Compound  Symmetry  Case  observed  Method  Calculated band gap [eV]
orthorhombic Mg2CdY3Cu3  Amm2  under biaxial strain of -1.5% in the (001) plane  -  HISS  0.00
cubic SrCu4Au3O12  Im-3  -  -  HSE  0.00
orthorhombic scandium digermanide  Cmcm  -  band gap = 0 eV (a metal, no gap)  HSE  0.00
orthorhombic potassium barium phosphate  Pnma  -  -  HSE  6.91
cubic silica  P2_13  -  SiO2 (phase not stated): band gap = 9.0 eV (300 K)  r2SCAN0  8.67
rhombohedral WBSeS2  R3m  -  -  HSE06+D3  1.34
orthorhombic HgZn5Se6  C222  -  -  HSE  1.83
tetragonal CdPb4Se5  I4/mmm  under biaxial strain of +2% in the (110) plane  -  vdW-DF3-opt1  0.39